Computed values

According to DFT (r2SCAN), Ca3Ge3Si (C2/m, monoclinic) has a mean atomic volume of 23.0 Å³ per atom.

At the DFT (r2SCAN) level, zinc beryllium oxide (ZnBe3O4) (I-42m, tetragonal) shows a mean atomic volume of 7.9 Å³ per atom.

At the DFT (r2SCAN) level, As3Ga7N2P2 (R3m, rhombohedral) shows a mean atomic volume of 18.7 Å³ per atom.

At the DFT (r2SCAN) level, Ta5Sn2C3 (R-3m) shows a mean atomic volume of 14.7 Å³ per atom.

As measured, unstrained RuV (Pm-3m) has a volume of 13.50 Å³/atom (diffraction). At the hybrid DFT (HSE06) level, CsCl-type RuV (+1.2% uniaxial strain along [111]) shows a mean atomic volume of 13.1 Å³ per atom.

At the PET-OMAD-S (machine-learned potential) level, the Ru-Cu-Rh-Al compound Ru6CuRhAl16 (C2/m, monoclinic) shows a mean atomic volume of 13.7 Å³ per atom.

At the DFT (r2SCAN) level, Y3Rh9In3Si2 (P-62m) shows a mean atomic volume of 16.9 Å³ per atom.

Experiment gives MoNi4 (I4/m) a volume of 11.66 Å³/atom (diffraction). At the MACE-MPA-0 (machine-learned potential) level, MoNi4 (I4/m) shows a mean atomic volume of 11.8 Å³ per atom.

According to r2SCAN+D3(BJ), Hf3S5Se5Zr2 (Cm, monoclinic) has a mean atomic volume of 23.9 Å³ per atom.

According to DFT (r2SCAN), the Cu-Cd compound Cu3Cd (Pm-3m, cubic) has a mean atomic volume of 13.6 Å³ per atom.

At the DFT (r2SCAN) level, Y3NS3 (Pnma) shows a mean atomic volume of 21.0 Å³ per atom.

At the r2SCAN+rVV10 level, yttrium bismuth antimonide (Y5BiSb4) (Immm, orthorhombic) shows a mean atomic volume of 29.9 Å³ per atom.

According to DFT (r2SCAN), lanthanum tantalum sulfide (La3TaS7) (Cmcm, orthorhombic) (+2% biaxial strain in the (001) plane) has a mean atomic volume of 25.0 Å³ per atom.

At the r2SCAN+rVV10 level, KTl2VS4 (Pmn21) shows a mean atomic volume of 29.9 Å³ per atom.

At the r2SCAN-L level, the Ti-W-Pt-Al compound TiW5PtAl (Pmm2, orthorhombic) shows a mean atomic volume of 15.7 Å³ per atom.

At the DFT (r2SCAN) level, half-Heusler BiCoZr shows a mean atomic volume of 19.7 Å³ per atom.

According to hybrid DFT (HSE06), GeI2Sr4Te (P2/m, monoclinic) (+1.5% uniaxial strain along [100]) has a mean atomic volume of 39.5 Å³ per atom.

According to GFN1-xTB (tight binding), C2GeSi9 (Pmm2, orthorhombic) (+2.4% uniaxial strain along [100]) has a mean atomic volume of 18.1 Å³ per atom.

At the DFT (PBEsol) level, NbRh5 (Cmmm) shows a mean atomic volume of 14.0 Å³ per atom.

At the PET-OMat-S (machine-learned potential) level, the Ta-Pd-Zn compound Ta3PdZn2 (P4/mmm, tetragonal) shows a mean atomic volume of 16.2 Å³ per atom.

At the DFT (r2SCAN) level, the Pt-Zn-Ga compound Pt4Zn5Ga2 (P2/m, monoclinic) shows a mean atomic volume of 16.1 Å³ per atom.

At the DFT (r2SCAN) level, the La-Pt-Cu compound La3Pt2Cu4 (C2/m, monoclinic) shows a mean atomic volume of 21.2 Å³ per atom.

According to OFR2, lutetium rhodium platinum boride (LuRh2PtB) (P4/mmm, tetragonal) has a mean atomic volume of 14.4 Å³ per atom.

At the DFT (r2SCAN) level, MoNiRu2 (P4/mmm) shows a mean atomic volume of 13.2 Å³ per atom.